Simulation summary

Nb2MoO6 in P2/c was studied in r2SCAN+U, where its cell volume per atom equals 11.9 Å³ per atom. ScCoRhSi2 in I-4m2, tetragonal was studied in SevenNet-l3i5 (machine-learned potential), where its cell volume per atom equals 14.8 Å³ per atom. VMn5C3 in P2/m, monoclinic was studied in DFT-r2SCAN, where its cell volume per atom equals 10.6 Å³ per atom. Ba3Sc2O6 in I4/mmm, tetragonal was studied in DFT-PBEsol, where its cell volume per atom equals 16.5 Å³ per atom. Ba2CaS3 in P-3m1, trigonal was studied in DFT-PBEsol, where its cell volume per atom equals 28.4 Å³ per atom. Fe2ZrSn2 in I4/mmm was studied in PET-OMat-S (machine-learned potential), where its cell volume per atom equals 18.9 Å³ per atom. Within r2SCAN+rVV10, Cs5OCl2F in Cmc21 is found to have a cell volume per atom of 34.5 Å³ per atom. RaHfO3 in Pm-3m, cubic was studied in OFR2, where its cell volume per atom equals 14.7 Å³ per atom. Within DFT-r2SCAN, Y2CoZnC in P4/mmm, tetragonal is found to have a cell volume per atom of 18.1 Å³ per atom. Within DFT-PBEsol, Pt3Ni5 in R3m, rhombohedral (no spin) is found to have a cell volume per atom of 12.4 Å³ per atom. MgRh2Ir in Imm2, orthorhombic was studied in DFT-r2SCAN, where its cell volume per atom equals 14.2 Å³ per atom. As2OS2 in P1, triclinic was studied in HSE06+D3(BJ), where its cell volume per atom equals 19.5 Å³ per atom. K(NH3)2I in C2/c, monoclinic was studied in r2SCAN+rVV10, where its cell volume per atom equals 14.0 Å³ per atom. Ba2AuCuP2 in P-6m2, hexagonal was studied in HISS, where its cell volume per atom equals 24.6 Å³ per atom. As measured, PbWO4 (P21/c) has a volume of 14.89 Å³/atom (diffraction). raspite (lead tungsten oxide) in P21/c, monoclinic was studied in DFT-r2SCAN, where its cell volume per atom equals 15.2 Å³ per atom. Within rigid-ion Morse (force field), Ti2GeO6 in P-31m, trigonal is found to have a cell volume per atom of 10.0 Å³ per atom.